Simulation summary

crystal	symmetry	case	theory	remark	result	expt.
triclinic CuPtF₆	P1̄	temp. 600 K	DFT-r2SCAN	-	median free path (heat carriers) 5.9 nm; median speed (heat carriers) 1.9 km/s; median lifetime (heat carriers) 2.8 ps	-
orthorhombic Sc₃MgIn	Cmcm	-	DFT-r2SCAN	-	density 3.95 g/cm³; energy above competing phases 18 meV/atom; cohesive energy 3.52 eV/atom; states at Fermi level 0.66 per eV per atom	-
tetragonal Ti₂ReB₂	P4/mbm	-	DFT-r2SCAN	-	reflectance (450 nm) 50 %; reflectance (550 nm) 46 %; reflectance (633 nm) 51 %; reflectance (650 nm) 51 %	-
Amm2 BaTiO3(100) on Fm-3m CaTe(100)	-	-	r2SCAN+rVV10 with HSE06 band edges	-	valence offset (film less substrate) -3.21 eV; conduction offset (film less substrate) -1.72 eV	-
trigonal CaZn₂As₂	P3̄m1	temp. 300 K	DFT-r2SCAN	-	frequency below which heat is carried in 100 nm grains (50%) 68 cm-1; frequency below which heat is carried in 100 nm grains (90%) 165 cm-1	-
trigonal SnGeSiO₆	P312	-	DFT-r2SCAN	-	elastic constant (C11) 474 GPa; elastic constant (C12) 172 GPa; elastic constant (C13) 147 GPa; elastic constant (C33) 370 GPa; elastic constant (C44) 149 GPa; elastic constant (C15) -24.0 GPa	-
tetragonal Sr₂CuGa₃Al₄	P4̄m2	-	DFT-r2SCAN	-	Young's modulus 81.5 GPa; Poisson ratio 0.29; density 4.50 g/cm³; hydrostatic bulk modulus 64.1 GPa	-
monoclinic Ge₅S₃Se₂	C2/m	-	DFT-PBEsol	-	lowest optical phonon at the zone centre (negative if imaginary) -87.82 cm⁻¹	-
Ca3Cr2Si3O12	Ia-3d	-	r2SCAN+D4	-	volume 10.7 Å³ per atom	volume = 10.79 Å³/atom (diffraction)
rhombohedral Zr₂Ru₅Si₃	R3̄m	double counting: fixed, bands: pbesol, kelvin: 600	PBEsol+DMFT at 600 K with a fixed double counting, paramagnetic	-	paramagnet's gap by DMFT 0.0 eV; lasting local moment by DMFT 0.04 μB; instantaneous local moment by DMFT 1.435 μB	-
triclinic Sr₃CaNi₂W₂O₁₂	P1	-	r2SCAN+U shifted to the HSE06 gap	-	refractive index at long wavelengths 2.13; electronic permittivity 4.53; refractive index at 589 nm 2.19; birefringence at long wavelengths 0.011; birefringence at 589 nm 0.011; Abbe number 24	-
rhombohedral BiMg₂FeO₆	R3	-	r2SCAN+U	-	bulk over shear modulus 1.88; longitudinal sound speed 6.69 km/s; transverse sound speed 3.73 km/s; mean sound speed 4.15 km/s; Debye temperature 554 K; minimum lattice thermal conductivity 1.6 W/(m K)	-
orthorhombic BaCuSnSb	Cmcm	-	r2SCAN+rVV10	-	colour CIELAB (L*) 76; colour CIELAB (a*) 2; colour CIELAB (b*) 0.00; colour CIELAB (C*) 2	-
tetragonal Fe₆CoRh	P4/mmm	-	DFT-r2SCAN	-	site moments (Co) 1.97 μB; site moments (Rh) 0.94 μB	-
tetragonal MgNb₅O₈	P4/m	-	DFT-r2SCAN	-	field gradient Vzz (Mg) 0.18 ×10²¹ V/m²; field gradient's asymmetry (Mg) 0.00; quadrupole coupling size (Mg) 0.888 MHz; highest NQR line (Mg) 0.266 MHz	-
petedunnite (CaZnSi2O6)	C2/c	Zn vacancy	DD-RSH-CAM	further charges may be stable	transition level above valence band (+2/+1) 2.18 eV; transition level below conduction band (+2/+1) 6.14 eV; transition level below conduction band (+1/0) 5.62 eV; transition level above valence band (0/-2) 2.93 eV; transition level below conduction band (0/-2) 5.40 eV	-